r2SCAN+rVV10 run on Y8InS4 in I4/m finished: plasma frequency = 1.88 eV, rms Fermi velocity = 2.80 ×10⁵ m/s, resistivity times mean free path = 43.9 ×10⁻¹⁶ Ω m², lowest plasma frequency = 1.59 eV, highest plasma frequency = 2.36 eV, resistivity times mean free path along best axis = 35.1 ×10⁻¹⁶ Ω m²
HSE06+D3 run on HfTiS6 in Pm finished: volume = 18 Å³ per atom
r²SCAN run on AuSn in Fddd finished: volume = 22 Å³ per atom; vs experimental value: AuSn (P63/mmc): volume = 22.35 Å³/atom (diffraction)
r²SCAN run on Sr2Pd3CuGe4 in P-4m2 finished: permittivity at 633 nm (ε1) = -4.7, permittivity at 633 nm (ε2) = 11